Calculated properties

r²SCAN+rVV10 run on MgCr2S4 (space group Fd-3m) finished: E_f = -1.25 eV atom⁻¹
HSE06 run on CsLiSe2Sn (space group Pnma) finished: calculated Eg = 1.12 eV
r²SCAN run on EuRu2 (space group Fd-3m) finished: ρ = 10.66 g/cm³, energy relative to the most stable decomposition products = -1 meV atom⁻¹, energy of cohesion = 4.93 eV atom⁻¹, total density of states (TDOS) at EF = 0.89 per eV per atom
r²SCAN linear response run on CrO(SO4) (space group P-1), transition: Curie finished: Weiss temperature from linear-response exchange parameters = 393 K
phonons alone in PBEsol, at 300 K run on Pt2Al3 (space group P-3m1) finished: electron MFP at 300 K = 29.8 nm
HSE06@PBE run on antifluorite sodium selenide, under 0.5 GPa finished: calculated lowest direct band-gap energy E_dir = 3.021 eV
r²SCAN run on Lu3NSb (space group I41/amd) finished: ρ = 10.21 g/cm³, energy relative to the most stable decomposition products = 109 meV atom⁻¹, energy of cohesion = 5.28 eV atom⁻¹, total density of states (TDOS) at EF = 0.57 per eV per atom
LDA run on PbSO3 (space group P21/m), (010) surface, 8.1 Å film finished: calculated Eg = 2.26 eV
r²SCAN+U run on Sr2MnReO6 (space group R-3) finished: maximum atomic magnetic moment μ_max = 4.13 Bohr magnetons, magnetization = 0.37 T, absolute spin polarisation at the Fermi level = 100 %, lowest energy among non-FM spin configurations, referenced to FM = 56 meV per magnetic atom; vs measured: Sr2MnReO6 (double perovskite, P21/c): saturation moment per atom = 0.28 μB (4.2 K, at 5 T)
r²SCAN+rVV10 run on Ga2PdS4 (space group I4/m) finished: bulk modulus of elasticity = 39 GPa, elastic shear modulus = 31 GPa, E = 73 GPa
Boltzmann equation in PET-MAD, on a structure that the potential relaxed and DFT didn't run on Al2CaO6Th (space group Pmn21), temperature: 300 finished: MLIP-BTE ⟨κ_lat⟩ at 300 K = 5.21 W/(m K), lattice thermal conductivity (LTC) along the highest-LTC direction, MLFF-based BTE, 300 K = 5.96 W/(m K), phonon thermal conductivity κph in the direction where it is lowest, from the Boltzmann equation with an ML potential at 300 K = 4.84 W/(m K), ratio of maximum to minimum directional lattice thermal conductivity at 300 K from the Boltzmann transport equation with a machine learning interatomic potential = 1.23, Tr(κL)/3 of the isotope-pure crystal at 300 K from the phonon Boltzmann equation with an ML interatomic potential = 5.22 W/(m K), average phonon broadening relative to mode frequency at 300 K from the BTE with a machine-learning force field = 2.2 %
PBEsol run on GaIn3N6Sc2 (space group Cm), -3% isotropic strain within the (100) plane finished: calculated lowest direct band-gap energy E_dir = 1.397 eV
PBE+D3(BJ) run on BCGeV (space group R3m), two-dimensional (2D) nanosheet, 1L nanosheet finished: cleavage energy = 0.66 J/m^2
PBE run on Ni3Ru (space group R-3m) finished: min. optical phonon freq. at Γ (imag. as negative) = 98.30 cm⁻¹
PBE run on CuMgTe2 (space group I-42d) finished: mean atomic volume = 30.0 A^3/atom
r²SCAN run on sodium hexafluoroantimonate (space group Fm-3m), under 1.5 GPa finished: mean atomic volume = 16.9 A^3/atom; vs measured: NaSbF6 (Fm-3m) at ambient pressure: volume = 17.13 Å³/atom (diffraction)
r²SCAN+rVV10 run on CdCl2P4Si4 (space group P-3m1) finished: ρ = 2.94 g/cm³, energy relative to the most stable decomposition products = 24 meV atom⁻¹, energy of cohesion = 3.89 eV atom⁻¹
PBE run on grattarolaite (Fe3PO7) (space group R3m), neutral Cu interstitial, 33-atom cell (remark: not the ground state) finished: total spin moment per cell = 44 Bohr magnetons, maximum spin magnetic moment on a single atom = 4.029 Bohr magnetons
r²SCAN+rVV10 run on AlTe2Tl (space group I4/mcm) finished: ρ = 6.52 g/cm³, energy of cohesion = 3.33 eV atom⁻¹
r²SCAN+rVV10 run on Ca2ClO3Ru (space group Pmc21) finished: ρ = 4.47 g/cm³, energy relative to the most stable decomposition products = 248 meV atom⁻¹, energy of cohesion = 5.20 eV atom⁻¹, total density of states (TDOS) at EF = 0.06 per eV per atom
an independent-particle absorption spectrum (r²SCAN+rVV10, shifted to HSE06's gap) run on Cs2Se5Si2 (space group C2/c) finished: Δn(589 nm) = 0.161, RI at 589 nm = 2.25, calculated blueshift of the optical absorption onset from the electronic band gap = 0.26 eV
MACE-MPA-0 (machine-learned potential) run on HfPt2Sn (space group Fm-3m) finished: min. optical phonon freq. at Γ (imag. as negative) = 17.65 cm⁻¹
r²SCAN run on NpCo2Al (space group Fm-3m) finished: maximum atomic magnetic moment μ_max = 3.24 Bohr magnetons, magnetization = 0.27 T, absolute spin polarisation at the Fermi level = 21 %
PBEsol run on SrHg2Sb (space group Cmcm) finished: ratio of the resistivity along the least conductive direction to that along the most conductive = 3.57, intrinsic (phonon-limited) resistivity along the easy transport direction at 300 K = 25.54 uOhm cm, 300 K nanowire resistivity for a square cross section 8 nm on a side = 37.6 uOhm cm